We ran r2SCAN+U on VO (Pmmn) (at 600 K) and found that its lattice thermal conductivity (kL) is 26 W/mK, its lattice thermal conductivity without isotope scattering is 26 W/mK, its lattice thermal conductivity at a crystallite size of 100 nm is 17 W/mK, its lattice thermal diffusivity (D_lat) is 6.8 mm²/s, its volumetric heat capacity at constant volume is 3.88 MJ/(m³ K) and its heat-capacity-weighted anharmonic linewidth-to-frequency ratio in percent is 1.5.
When the (10-10) surface of Y2PdAs2 (P63mc) (14.7 Å film) is calculated with DFT-PBEsol, the surface formation energy is 1.7 J m⁻².
When HfRuAl₅ (P4/mmm) is calculated with DFT-r2SCAN, the C11 is 235 GPa, the C12 is 48.3 GPa, the C13 is 81.1 GPa, the C33 is 236 GPa, the C44 is 81.3 GPa and the C66 is 57.9 GPa.
We ran HSE06+SOC on holes in MgPSeS₂ (C2/m) and found that its thermopower at 900 K for a doping level of 1e+18 cm⁻³ is 748 uV/K, its thermopower at 900 K for a doping level of 1e+19 cm⁻³ is 550 uV/K, its thermopower at 900 K for a doping level of 1e+20 cm⁻³ is 353 uV/K and its thermopower at 900 K for a doping level of 1e+21 cm⁻³ is 164 uV/K.
We ran evGW0@r2SCAN on Mg₂GaVO₆ (R3) (cell parameters taken from Mg₂InVO₆) and found that its theoretical smallest direct gap is 4.536 eV.
We ran r2SCAN+SOC on electrons as charge carriers in TlBiTe₂ (R3̄m) (remark: The undoped crystal's own electrons and holes change the coefficient by 10 μV/K or more up to 10¹⁹ per cm³ at 300 K, up to 10¹⁹ at 600 K and up to 10²⁰ at 900 K, and the second set's often at heavier doping and lower temperature too. Those values hang on the gap, and on giving electrons and holes the same relaxation time. r2SCAN usually makes a gap too narrow. HSE06 gives these bands a gap of 0.05 eV) and found that its (S²σ/τ)_max at room temperature is 9.6 ×10¹⁰ W/(m K² s), its (S²σ/τ)_max at T = 600 K is 30 ×10¹⁰ W/(m K² s) and its (S²σ/τ)_max at T = 900 K is 61 ×10¹⁰ W/(m K² s).
When Co₄Cu (I4/m) is calculated with DFT-r2SCAN, the net magnetization is 1.5 μB per atom.
When Pd₅Ge (C2/m) is calculated with DFT-r2SCAN, the cell volume per atom is 15 Å³/atom.
We ran r2SCAN+D3(BJ) on Bi₃Se₄ (R3̄m) (pressurized to 2 GPa) and found that its cell volume per atom is 28 Å³/atom. Experimentally, Bi3Se4 (R-3m) at ambient pressure has a volume of 29.67 Å³/atom (diffraction).
When Fe₃CrV₄O₁₆ (C2) is calculated with DFT-HSE06, the theoretical band gap is 3.2 eV.
When a (112̄0) slab of Co₃AgCu₂ (P3m1) (slab thickness = 3.8 Å) is calculated with DFT-PBEsol, the surface formation energy is 2.0 J m⁻².
When a (001) slab of La₉Ga₄ (I4/m) (slab thickness = 7.6 Å) is calculated with DFT-r2SCAN, the vacuum work function is 3.0 eV.
When La6Pt4CuAuIn6 (P-62m) is calculated with r2SCAN+rVV10+SOC, the DOS within ~0.4 eV of EF is 0.559 states/eV per atom.
We ran r2SCAN+rVV10 on Sr₂ZnSbP (P2₁/m) and found that its ΔE_hull is 9 meV/atom, its E_coh is 3.44 eV per atom, its density is 4.40 g/cc and its energy of formation including the spin-orbit interaction is -1.059 eV per atom.
We ran r2SCAN+rVV10 on Y6CTe3Se2 (C2/m) and found that its wavelength of the dip in reflectivity is 580 nm and its R_min at the reflectivity dip is 22 %.
When ScBr₂I (C2/m) is calculated with HSE06+D3, the electron effective mass m* is 1.24 m_0.